Calculated properties

Crystal  Symmetry  Case  Theory  Remark  Result  lab value
GaCs$_{2}$SbCl$_{6}$  Fm$\bar{3}$m, No. 225  -  r2SCAN+rVV10  -  formation energy from the elements -1.6 eV per atom  -
VMnAc$_{2}$O$_{6}$  R$\bar{3}$, No. 148  -  r2SCAN+rVV10  -  formation energy from the elements -3.2 eV per atom  -
GdLaO3  P3m1  -  RPBE  -  largest local magnetic moment (spin contribution) 6.947 μB  -
SrRhSi  P4/nmm  -  r2SCAN+rVV10  -  density 4.99 g/cm3; formation energy with respect to competing phases -15 meV atom⁻¹; cohesive energy E$_{c}$ 5.03 eV per atom; D(E$_{F}$) 0.43 per eV per atom  -
ordered CuAl$_{0.5}$In$_{0.5}$Te$_{2}$  I$\bar{4}$, No. 82  -  GGA-PBEsol  -  orientationally averaged effective hole mass (harmonic average) 0.147 mₑ; VRH shear modulus G 22.90 GPa; modulus of elasticity (Hill average) 60.21 GPa; highest Γ-point phonon frequency of the simulation cell 297.1 cm^-1; enthalpy of mixing ΔH$_{mix}$ from the I$\bar{4}$2d end members CuInTe$_{2}$ and CuAlTe$_{2}$ 2.520 meV atom⁻¹; isotropic Poisson ratio (VRH) 0.314  -
GaRh$_{2}$As  Pmc2$_{1}$, No. 26  -  r²SCAN  -  mean atomic volume 15 Å3/atom  -
OsULiO$_{6}$  P$\bar{3}$1c, No. 163  -  r²SCAN  -  calculated smallest direct gap 0.92 eV  -
MnSnS3  R3c  -  r²SCAN  -  density 4.31 g/cm3; cohesive energy E$_{c}$ 3.74 eV per atom  -
NbLaF$_{7}$  Pmmn, No. 59  -  HSE  -  calculated E$_{gap}$ 2.2 eV  -
Cu$_{2}$TaTi  P$\bar{6}$m2, No. 187  -  GGA-PBE  doubtful  average v$_{F}$ 2.525 10⁵ m/s  -
Zn$_{2}$CaAs$_{2}$  P$\bar{3}$m1, No. 164  external pressure of 4 GPa  GGA-PBE  -  orientationally averaged effective hole mass (harmonic average) 0.156 mₑ  -
wurtzite GaN  P63mc  -2.25% biaxial strain in the (0001) plane  CHGNet 0.3.0+D3(BJ) (machine-learned potential)  -  mean atomic volume 11 Å3/atom  unstrained GaN (P63mc): volume 11.52 Å³/atom (diffraction)
NiLi$_{6}$Si$_{2}$  R$\bar{3}$m, No. 166  -  r²SCAN  -  magnetization M 0.0 μB per atom  -
FeSr$_{2}$O$_{3}$Cl  P4/nmm, No. 129  -  r²SCAN  -  density 4.73 g/cm3; formation energy with respect to competing phases -30 meV atom⁻¹; cohesive energy E$_{c}$ 5.21 eV per atom  -
TcBa$_{2}$NaH$_{6}$  P$\bar{3}$m1, No. 164  -  r²SCAN  -  mean atomic volume 16 Å3/atom  -
BaSCNCl  P2$_{1}$/m, No. 11  -  r²SCAN  -  magnetization M 0.0 μB per atom  -